Within r2SCAN+rVV10, nissonite (Cu<sub>2</sub>Mg<sub>2</sub>(PO<sub>4</sub>)<sub>2</sub>(OH)<sub>2</sub>·5H<sub>2</sub>O) is found to have a shear modulus of 32.1 GPa, a Young's modulus of 84.1 GPa, a Poisson ratio of 0.31, a density of 2.85 g/cm³, a hydrostatic bulk modulus of 72.6 GPa and a universal anisotropy index of 0.53. In the lab, it shows a density of 2.73 g/cm³ (nissonite).

Within r2SCAN+rVV10, Ba3LaBiS6 (R-3c) is found to have a shear modulus of 27.1 GPa, a Young's modulus of 68.5 GPa, a Poisson ratio of 0.27, a density of 5.02 g/cm³, a hydrostatic bulk modulus of 48.7 GPa and a universal anisotropy index of 0.24.

Within r2SCAN, hexagonal Co<sub>4</sub>SbTe<sub>3</sub> (P6<sub>3</sub>/mmc) (without spin polarization) is found to have a shear modulus of 62.1 GPa and a Young's modulus of 160 GPa.

Within r2SCAN, cubic TlPr<sub>3</sub>O<sub>6</sub> (Ia-3) is found to have a shear modulus of 29 GPa and a Young's modulus of 80 GPa.

Li3CuNb4O12 (P1) was studied in r2SCAN, where its shear modulus equals 60 GPa and its Young's modulus equals 156 GPa.

orthorhombic Ni<sub>4</sub>B<sub>3</sub> was studied in r2SCAN, where its shear modulus equals 119 GPa and its Young's modulus equals 313 GPa.

trigonal BiAlTeO<sub>6</sub> (P312) was studied in PBEsol, where its shear modulus equals 73 GPa and its Young's modulus equals 188 GPa.

Within r2SCAN, BaCd2Cl6 (P-31m) is found to have a shear modulus of 10 GPa and a Young's modulus of 26 GPa.

orthorhombic Mn<sub>2</sub>FeO<sub>5</sub> (Cmcm) was studied in r2SCAN+U, where its shear modulus equals 68.2 GPa, its Young's modulus equals 180 GPa, its Poisson ratio equals 0.32, its density equals 4.63 g/cm³, its hydrostatic bulk modulus equals 166 GPa and its universal anisotropy index equals 0.62.

orthorhombic Ni<sub>5</sub>Si (Cmmm) was studied in r2SCAN, where its shear modulus equals 98.4 GPa, its Young's modulus equals 258 GPa, its Poisson ratio equals 0.31, its density equals 8.51 g/cm³, its hydrostatic bulk modulus equals 228 GPa and its universal anisotropy index equals 0.95.

tetragonal TiBe<sub>12</sub> (I4/mmm) was studied in r2SCAN, where its shear modulus equals 144 GPa, its Young's modulus equals 315 GPa, its Poisson ratio equals 0.09, its density equals 2.33 g/cm³, its hydrostatic bulk modulus equals 129 GPa and its universal anisotropy index equals 0.10. In experiments on it, the shear modulus is 128 GPa (D2b), the Young's modulus is 294.9 GPa (polycrystal, nanoindentation), the Poisson's ratio is 0.099 (D2b), the density is 2.28 g/cm³ (ceramic) and the bulk modulus is 136 GPa (ceramic, ultrasonic velocity).

Within r2SCAN+U, CrTiO4 (I41md) is found to have a shear modulus of 115 GPa and a Young's modulus of 297 GPa.

Within r2SCAN+rVV10, orthorhombic BaLaCuSe<sub>2</sub>S (Cmcm) is found to have a shear modulus of 28.8 GPa, a Young's modulus of 73.0 GPa, a Poisson ratio of 0.27, a density of 5.59 g/cm³, a hydrostatic bulk modulus of 51.8 GPa and a universal anisotropy index of 0.43.

Within r2SCAN+rVV10, Ca2InN (Cmcm) is found to have a shear modulus of 36 GPa and a Young's modulus of 86 GPa.

Within r2SCAN+rVV10, 4H-CdBr<sub>2</sub> is found to have a shear modulus of 10.4 GPa, a Young's modulus of 26.8 GPa, a Poisson ratio of 0.29, a density of 5.24 g/cm³, a hydrostatic bulk modulus of 19.3 GPa and a universal anisotropy index of 1.4. Experiment gives CdBr2 (R-3m) a density of 5192 kg/m³ (298 K).

trigonal ZnBeSe<sub>2</sub> (P3m1) was studied in r2SCAN, where its shear modulus equals 38.6 GPa, its Young's modulus equals 97.9 GPa, its Poisson ratio equals 0.27, its density equals 4.83 g/cm³, its hydrostatic bulk modulus equals 70.3 GPa and its universal anisotropy index equals 0.25.

Within r2SCAN, tetragonal YAgAuSi<sub>2</sub> (I-4m2) is found to have a shear modulus of 57.4 GPa, a Young's modulus of 148 GPa, a Poisson ratio of 0.29, a density of 8.17 g/cm³, a hydrostatic bulk modulus of 117 GPa and a universal anisotropy index of 0.19.

Within r2SCAN+rVV10, monoclinic Pb<sub>5</sub>Sb<sub>8</sub>S<sub>17</sub> (C2/c) is found to have a shear modulus of 15 GPa and a Young's modulus of 37 GPa.

SrNi2Ga5 (Immm) was studied in r2SCAN, where its shear modulus equals 51.6 GPa, its Young's modulus equals 127 GPa, its Poisson ratio equals 0.23, its density equals 6.70 g/cm³, its hydrostatic bulk modulus equals 78.6 GPa and its universal anisotropy index equals 0.18.

Within r2SCAN, BaMg4GeSi2 (P4/mmm) is found to have a shear modulus of 47.0 GPa, a Young's modulus of 109 GPa, a Poisson ratio of 0.16, a density of 3.28 g/cm³, a hydrostatic bulk modulus of 54.5 GPa and a universal anisotropy index of 0.03.

alpha-CsSnI<sub>3</sub> was studied in r2SCAN+rVV10, where its shear modulus equals 9.8 GPa, its Young's modulus equals 25.2 GPa, its Poisson ratio equals 0.28, its density equals 4.51 g/cm³, its hydrostatic bulk modulus equals 19.1 GPa and its universal anisotropy index equals 2.3.

Within r2SCAN, Ti2MoNi (P4/mmm) is found to have a shear modulus of 45.9 GPa, a Young's modulus of 126 GPa, a Poisson ratio of 0.38, a density of 7.13 g/cm³, a hydrostatic bulk modulus of 171 GPa and a universal anisotropy index of 0.79.

TeSe2 (P1) was studied in r2SCAN+rVV10, where its shear modulus equals 9.4 GPa, its Young's modulus equals 24.3 GPa, its Poisson ratio equals 0.29, its density equals 5.18 g/cm³, its hydrostatic bulk modulus equals 17.8 GPa and its universal anisotropy index equals 2.0.

orthorhombic NaCuO<sub>2</sub> (Cmcm) was studied in r2SCAN+U, where its shear modulus equals 32 GPa and its Young's modulus equals 84 GPa.

Within r2SCAN, rhombohedral Ti<sub>5</sub>C<sub>3</sub>As<sub>2</sub> (R-3m) is found to have a shear modulus of 90.8 GPa, a Young's modulus of 236 GPa, a Poisson ratio of 0.30, a density of 5.60 g/cm³, a hydrostatic bulk modulus of 194 GPa and a universal anisotropy index of 1.4.

Within r2SCAN, tetragonal Ca<sub>2</sub>FeO<sub>3</sub>Br (P4/nmm) is found to have a shear modulus of 29 GPa and a Young's modulus of 71 GPa.

hexagonal PtTe<sub>2</sub> (P6<sub>3</sub>mc) was studied in r2SCAN+rVV10, where its shear modulus equals 22.7 GPa, its Young's modulus equals 58.6 GPa, its Poisson ratio equals 0.29, its density equals 9.43 g/cm³, its hydrostatic bulk modulus equals 36.7 GPa and its universal anisotropy index equals 2.3. In the lab, PtTe2 (moncheite, P-3m1) shows a density of 10.16 g/cm³.

Within PBEsol, tetragonal Ni<sub>2</sub>AlGe<sub>3</sub> (P-4m2) is found to have a shear modulus of 50 GPa and a Young's modulus of 133 GPa.

orthorhombic ScMg<sub>3</sub>Au<sub>2</sub> (Pmc2<sub>1</sub>) was studied in r2SCAN, where its shear modulus equals 20.0 GPa, its Young's modulus equals 54.8 GPa, its Poisson ratio equals 0.37, its density equals 7.16 g/cm³, its hydrostatic bulk modulus equals 67.7 GPa and its universal anisotropy index equals 4.3.

Within r2SCAN, orthorhombic LaZn<sub>2</sub> (Imma) is found to have a shear modulus of 19.0 GPa, a Young's modulus of 50.6 GPa, a Poisson ratio of 0.33, a density of 6.75 g/cm³, a hydrostatic bulk modulus of 46.8 GPa and a universal anisotropy index of 1.9.

Within r2SCAN+rVV10, monoclinic C<sub>2</sub>H<sub>4</sub>B<sub>7</sub>N<sub>7</sub> (Pm) is found to have a shear modulus of 81 GPa and a Young's modulus of 197 GPa.

Within r2SCAN+rVV10, tetragonal Li<sub>2</sub>BaSiTe<sub>4</sub> (I-42m) is found to have a shear modulus of 16 GPa and a Young's modulus of 40 GPa.